DFT results

| crystal | space group | system | theory | remark | result | measured |
|---|---|---|---|---|---|---|
| BaMn2As2 | I4/mmm | - | GGA-PBE | - | spin moment at the Mn site 3.37 μB | ordered moment = 3.9 μB (ThCr2Si2 type, for Mn) |
| SnSbBS4 | P21 | - | r2SCAN and r2SCAN+rVV10 | - | high-frequency dielectric constant ε∞ 7.19; lattice contribution to the static dielectric constant 16.4; RI 2.68; Δn 0.563; reflectance in the transparent region below the gap 0.208; electronic polarizability 26.3 Å³ per formula unit | - |
| α-quartz SiO2 | P3221 | B on Si's site next to C on Si's site | HSE06 hybrid DFT | - | association energy (Fermi level in the middle of the gap, isolated defects minus complex) -0.16 eV; association energy (neutral defects, isolated defects minus complex) 1.00 eV | - |
| TlRhF₅ | C2/c | - | r2SCAN meta-GGA | - | electron DOS mass mde 21 m0; conduction-band effective DOS at 300 K 2.4e+21 cm^-3; energy distance to the next-lowest conduction band with the same spin orientation 0.00 eV; mh* 10 m0; mdh* 19 m0; 300 K effective density of valence-band states NV 2e+21 cm^-3 | - |
| SrNiGe₃ | I4mm | - | GGA-PBEsol | - | softest optical mode frequency at q = 0 (negative if unstable) 110.8 cm^-1; ab-plane electron-phonon resistivity at 300 K 15.76 μΩ·cm; c-axis electron-phonon resistivity at 300 K 24.83 μΩ·cm; electron-phonon coupling strength λ 0.359; mean free path of electrons at 300 K 9.184 nm | - |
| copper gallium telluride | P3m1 | mobile holes (h⁺) | r2SCAN with spin–orbit coupling | The undoped crystal's own electrons and holes change the coefficient by 10 μV/K or more up to 10²⁰ per cm³ at 300 K, up to 10²¹ at 600 K and up to 10²¹ at 900 K, and the second set's often at heavier doping and lower temperature too. Those values, of which some even have their sign reversed, hang on the overlap, and on giving electrons and holes the same relaxation time. r2SCAN can close a real gap | maximum power factor divided by relaxation time at 300 K 2.7 ×10¹⁰ W/(m K² s); maximum power factor divided by relaxation time at 600 K 8.5 ×10¹⁰ W/(m K² s); maximum power factor divided by relaxation time at 900 K 8.9 ×10¹⁰ W/(m K² s) | - |
| BaSr₃Cl₄F₄ | I4mm | - | GGA-PBEsol | - | calculated minimum direct band gap 4.282 eV | - |
| Ba₃Sr₃Bi₂N₂ | P6₃/mmc | - | HSE06 hybrid DFT | - | calculated direct band gap 1.31 eV; theoretical density 5.96 g/cc; decomposition energy ΔEd (compound minus competing phases) 11 meV per atom | - |
| Sr2Ta2O7 | Cmcm | +3.38% shear strain between [100] and [001] | r2SCAN meta-GGA | - | calculated minimum direct band gap 3.443 eV | unstrained Sr2Ta2O7 (Cmcm): band gap = 4.6 eV (powder) |
| GaIrO₄ | I4₁md | - | r2SCAN meta-GGA | - | bulk elastic modulus 241 GPa | - |
| bixbyite In2O3 | Ia-3 | Ga on In's site, site 8a at 0 0 0, in the growth that favours it most | r2SCAN with HSE06 band edges | further charges may be stable | formation energy (charge 0, Fermi level at VBM) 0.38 eV | - |
| C₈H₄Cu₃N₇ | C2/c | - | r2SCAN+rVV10 | - | elastic constant C44 21.3 GPa; elastic constant C55 27.7 GPa; elastic constant C66 10.3 GPa; elastic constant C15 10.5 GPa; elastic constant C25 8.1 GPa; elastic constant C35 6.3 GPa | - |